Task: estimate the DFT-PBEsol result for cubic MgBa<sub>3</sub>Se<sub>4</sub> [Pm-3m].
Answer: cell volume per atom 32 A^3/atom

Task: estimate the DFT-HSE06 result for Zr3TaC2N2 [R-3m] (+1.5% biaxial strain in the (0001) plane).
Answer: cell volume per atom 12 A^3/atom

Task: estimate the DFT-r2SCAN result for rhombohedral Al<sub>5</sub>In<sub>2</sub>As<sub>4</sub>Sb<sub>3</sub> [R3m].
Answer: cell volume per atom 27 A^3/atom

Task: estimate the DFT-r2SCAN result for La5Mg2In [I4/mmm].
Answer: cell volume per atom 33 A^3/atom

Q: What does DFT-HSE06 give for LaCu16Be7AlGe7Se32 [P-42m]?
A: The cell volume per atom is 21 A^3/atom.

Task: estimate the BLYP result for hambergite (Be<sub>2</sub>BO<sub>4</sub>H).
Answer: cell volume per atom 9 A^3/atom
Experimentally, it has a volume of 8.25 Å³/atom (diffraction).

Q: What does r2SCAN+rVV10 give for hexagonal Al<sub>2</sub>Ca<sub>4</sub>Sb<sub>2</sub>Te<sub>3</sub> [P6<sub>3</sub>/mmc]?
A: The cell volume per atom is 30 A^3/atom.

Task: estimate the PET-OMat-S (machine-learned potential) result for orthorhombic CdSr<sub>2</sub>AsSb [Cmc2<sub>1</sub>] (+1% (010) biaxial strain).
Answer: cell volume per atom 33 A^3/atom